Simulation summary

## Rb3AcNp2O9 (space group P-3m1)
r2SCAN+U results
largest spin magnetic moment in an atom-centered sphere: 1.08 Bohr magnetons

## Heusler Co2MnGa(110) slab, 4.0 Å film
vdW-DF-cx results
computed energy gap: 0.00 eV
lab value: bulk Co2MnGa (Fm-3m): band gap = 0 eV (a metal, no gap)

## Na3TaS4 (space group No. 43)
r²SCAN results
electron effective mass along the a axis: 1.4 mₑ
electron m* (∥ b): 1.5 mₑ
electron effective mass along [001]: 1.9 mₑ

## YPt (space group No. 63)
r²SCAN results
min. optical phonon freq. at Γ (imag. as negative): 75.98 cm^-1
electron-phonon coupling constant λ: 0.335
average distance an electron travels between collisions at 300 K: 7.929 nm